Values from experiment

Measurements on Mo15Se19 (α, P63/m, Z = 2) yield a unit cell volume of 1525 Å³.
Measurements on MgSiO3 (Pnma, 20 atoms per cell, diffraction) yield a unit cell volume of 162.5 Å³.
By experiment, one obtains for SrGe2Au2 (I4/mmm, Z = 2, diffraction) a unit cell volume of 210.5 Å³.
Measurements on BiH14C5N2Cl5 (P212121, 108 atoms per cell, 293 K, diffraction) yield a unit cell volume of 1372 Å³.